{"formula": "BaMnO3 (15R hexagonal perovskite, R-3m, hexagonal axes, Z = 15, 300 K, hexagonal setting, powder XRD)", "source": "measured", "volume of the unit cell": "988.8 Å³, or 13.18 Å³ per atom"}
{"formula": "Sb2Se3 (orthorhombic, Pnma, 20 atoms per cell, 300 K, Pnma setting, powder XRD)", "source": "measured", "volume of the unit cell": "544.1 Å³, or 27.21 Å³ per atom"}
{"formula": "Sc6ReO12 (R-3, hexagonal axes, 57 atoms per cell, single crystal, single-crystal X-ray diffraction)", "source": "measured", "volume of the unit cell": "645.9 Å³, or 11.33 Å³ per atom"}
{"formula": "RbLuSe2 (R-3m, hexagonal axes, Z = 3, 153 K, X-ray diffraction)", "source": "measured", "volume of the unit cell": "348.7 Å³, or 29.06 Å³ per atom"}
{"formula": "TiB2 (hexagonal, P6/mmm, Z = 1)", "source": "measured", "volume of the unit cell": "24.94 Å³, or 8.31 Å³ per atom"}
{"formula": "(NH4)2PdCl6 (K2PtCl6 type, Fm-3m, Z = 4)", "source": "measured", "volume of the unit cell": "952.8 Å³, or 14.01 Å³ per atom"}
{"formula": "Ba4TiP4 (P-43n, 72 atoms per cell, diffraction)", "source": "measured", "volume of the unit cell": "2282 Å³, or 31.70 Å³ per atom"}
{"formula": "CsAlMo2O8 (P-3m1, 12 atoms per cell, diffraction)", "source": "measured", "volume of the unit cell": "214.5 Å³, or 17.87 Å³ per atom"}